crystal	space group	measured	theory	K$_{0}$ [GPa]
La$_{2}$MoCrC$_{3}$	Cm, No. 8	-	DFT (r2SCAN)	116
strontianite (SrCO3)	Pnma	bulk modulus 62 GPa (powder, high-pressure X-ray diffraction)	revPBE	50
Zr$_{4}$GaAl	P4/mcc, No. 124	-	DFT (r2SCAN)	108
chromium(II,III) oxide	I4$_{1}$/amd, No. 141	-	r2SCAN+U	171
Ag$_{4}$In$_{3}$Sn$_{2}$	C2/m, No. 12	-	DFT (r2SCAN)	58
ScTiP$_{2}$	P4/mmm, No. 123	-	hybrid DFT (HSE06)	125
TaNb$_{3}$Ru$_{2}$	Amm2, No. 38	-	DFT (PBEsol)	237
chromium metal	Im$\bar{3}$m, No. 229	bulk modulus 160.2 GPa	rev-vdW-DF2	217
FeCu$_{5}$	C2/m, No. 12	-	DFT (r2SCAN)	160
Y$_{2}$PdSi$_{3}$	P6/mmm, No. 191	-	DFT (r2SCAN)	110
Hf$_{3}$Mo$_{3}$As$_{2}$P	P$\bar{6}$2m, No. 189	-	DFT (r2SCAN)	202
Li$_{24}$Nb$_{7}$VO$_{32}$	R3m, No. 160	-	DFT (r2SCAN)	103